[HSE06] cubic Ca2SnO4 (No. 227): minimum vertical separation between the two lowest conduction bands near the CBM (HSE06, up to 5 eV) = 2.52 eV
[r2SCAN] trigonal LiOsF6 (No. 149): min. optical phonon freq. at Γ (imag. as negative) = 127.2 cm⁻¹
[HSEsol] tetragonal Al32Si15CTe16 (No. 81): calculated band gap = 1.35 eV
[r2SCAN] orthorhombic WPt5 (No. 65): second-order elastic constant C44 = 86.1 GPa, second-order elastic constant C55 = 129 GPa, second-order elastic constant C66 = 109 GPa
[r2SCAN] half-Heusler TiRhSb (No. 216), (110)-oriented surface, 10.7 Å thick layer: specific surface energy = 1.68 J m-2
[r2SCAN+rVV10 shifted to the HSE06 gap] C42H24N4 (P-1): refractive index n (λ → ∞) = 2.39, high-frequency dielectric constant ε_∞ = 5.69, zero-frequency electronic birefringence Δn(0) = 0.667, Δn(589 nm) = 0.634, direct-transition absorption onset at α = 1 × 10⁴ cm⁻¹ = 0.87 eV, calculated absorption threshold measured from the band-gap energy = 0.02 eV
[MS2] triphylite (LiFePO4) (remark: in its own antiferromagnetic order): total magnetic moment per atom = 0.00 μB/atom; vs expt.: saturation moment per atom 0.6286 μB (orthorhombic olivine, single crystal, in a saturating field, 5 K, pulsed-field magnetization)
[HSE06] tetragonal Fr4Na4Te3Se (No. 107), ε = +3% along [110], all other strain components zero: min. optical phonon freq. at Γ (imag. as negative) = 24.90 cm⁻¹